r2SCAN run on SrGaGe (space group P-6m2) finished: wavenumber of the lowest optical phonon at the Γ point = -56 cm-1, maximum zone-center phonon frequency without the nonanalytic correction = 261 cm-1
LDA run on orthorhombic plumbous oxide, 2D sheet, number of layers: 1 finished: cleavage energy = 0.27 J/m^2
r2SCAN run on rhombohedral titanium molybdenum vanadium carbide TiMoVC₂ (space group R3m) finished: volume = 11.1 Å^3/atom
PBE+D3(BJ) run on monoclinic Hf₃SSe₃Te₂ (space group Cm), 2D sheet, number of layers: 1 finished: cleavage energy = 0.43 J/m^2
LDA run on hexagonal tungsten vanadium carbide WVC₂ (space group P6̄m2) finished: density of states N(E) averaged over approximately EF ± 0.2 eV = 0.509 states/eV per atom, average band velocity magnitude at EF = 4.714 10⁵ m/s
r2SCAN run on tetragonal intermetallic LiZr₂GaAl₄ (space group P4/mmm) finished: volume = 17.0 Å^3/atom
r2SCAN+rVV10 run on orthorhombic BIn₂N (space group Pma2) finished: degree of current spin polarization (negative when minority-spin dominated) = 0.0 %, r.m.s. velocity on the Fermi surface = 11.07 10⁵ m/s, minimum plasma frequency over all directions = 0.82 eV, resistivity–mean free path product = 15.5 10⁻¹⁶ Ω m², resistivity times electron mean free path along the axis where the product is smallest = 9.8 10⁻¹⁶ Ω m², ρ × λ (worst-case axis) = 429.0 10⁻¹⁶ Ω m²
PBEsol run on zinc blende boron nitride, ε_biax = +2% in the (111) plane finished: conduction-band effective mass = 0.38 m_0
r2SCAN run on orthorhombic vanadium rhenium boride VReB (space group Cmcm) finished: shear modulus = 200 GPa, Young's modulus = 498 GPa
PBEsol, fully quasi-harmonic run on tetragonal AlGe₃Si₆ (space group I4̄m2) finished: average linear CTE at 300 K from full quasi-harmonic PBEsol calculations = 2.7 ppm/°C
PBEsol+Gutzwiller run on rhombohedral vanadium rhenium osmium silicide V₃Re₃OsSi (space group R3̄m) finished: Gutzwiller mass enhancement m*/m = 1.05, Sommerfeld coefficient γ per formula unit in the Gutzwiller approximation = 6.6 mJ/(mol K²), √⟨m_z²⟩ on the most magnetic site (DFT+Gutzwiller) = 1.70 μ_B
PBE run on LaCoGe3 (space group I4mm) finished: magnetization M = 0.00 μ_B/atom
r2SCAN run on MoFeP2 (space group P63/mmc) finished: D_calc = 6.62 g cm⁻³, energy above the lowest-energy combination of other phases = 43 meV atom⁻¹, cohesive energy = 4.80 eV/atom, DOS(EF) = 0.32 per eV per atom
r2SCAN+U fit to orders, Monte Carlo run on cubic cesium silver iron fluoride Cs₂AgFeF₆ (space group Fm3̄m), transition: Néel finished: Néel temperature TN from a fit to the energies of magnetic orderings = 4 K
r2SCAN run on orthorhombic scandium nickel silicide ScNiSi (space group Imm2) finished: volume = 14.7 Å^3/atom [experiment: ScNiSi (Pnma): volume = 14.81 Å³/atom (diffraction)]
r2SCAN+rVV10 run on PbBiReO7 (space group P-3), (0001) surface finished: surface semilocal ionization energy = 8.14 eV, surface semilocal EA = 5.56 eV